First-principles data

According to HSE06+D3, CuNCO [P2_1/m] (+1.5% (001) biaxial strain, out-of-plane dimension fixed) has a calculated direct band gap of 4.668 eV, a m_h* (harmonic average over directions) of 1.781 m_0, an energy relative to the unstrained structure of 0.196 meV per atom and a half-trace of the in-plane stress tensor (compression negative) of 0.385 GPa. According to HSE06, the Pt3Te8 (0001) surface [R-3] (d_slab = 3.6 Å) (remark: doubtful) has a calculated direct band gap of 0.393 eV. According to DD-r2SCANH, BiAlO3 [R-3] has a calculated direct band gap of 5.471 eV. At the RS-DDH level, He [P6_3/mmc] shows a calculated direct band gap of 26.91 eV. According to LDA, ordered In0.5Al0.5P0.5As0.5 [Pmn2_1] has a calculated direct band gap of 1.034 eV. According to MGGAC, LiLaTe2 [P-3m1] has a calculated direct band gap of 2.172 eV. Experiment gives PbCl2 (Pnma) a band gap of 4.86 eV (probably a direct gap, at an unstated temperature, from optical spectra, on microcrystals embedded in NaCl). According to HSE06, cotunnite (PbCl2) [Pnma] (+0.75% [010]/[100] shear strain) has a calculated direct band gap of 5.047 eV and a m_h* (harmonic average over directions) of 1.673 m_0. According to HSEsol, TlAlPo2 [I4/mcm] (under biaxial strain of +3% in the (001) plane) has a calculated direct band gap of 0.607 eV and a 50th-percentile optical transition energy of 3.422 eV. According to r2SCANh, ZnAl4Sb4Te [R3m] has a calculated direct band gap of 1.999 eV. According to HSE06, ordered BeZn1.5Cd0.5SeTe2 [C2] (uniaxial strain ε = +1% along [100]) has a calculated direct band gap of 2.154 eV, an energy relative to the unstrained structure of 0.410 meV per atom and a uniaxial stress (tension positive) of 0.519 GPa. According to PBE0-1/3, ordered Ba0.2Ca0.8O [C2/m] has a calculated direct band gap of 6.305 eV. In the lab, unstrained BAs (F-43m) shows a smallest direct gap of 4.12 eV (298 K, ellipsometry). According to HSE06, wurtzite BAs [P6_3mc] (-4.5% [0001] uniaxial strain, lateral dimensions fixed) has a calculated direct band gap of 2.568 eV.